| formula | cell volume, measured |
|---|---|
| ZnTeCH5N (Pbca, 72 atoms per cell, X-ray diffraction) | 943.1 Å³, or 13.10 Å³ per atom |
| CdI2 (R3m, hexagonal axes, 54 atoms per cell, diffraction) | 1915 Å³, or 35.47 Å³ per atom |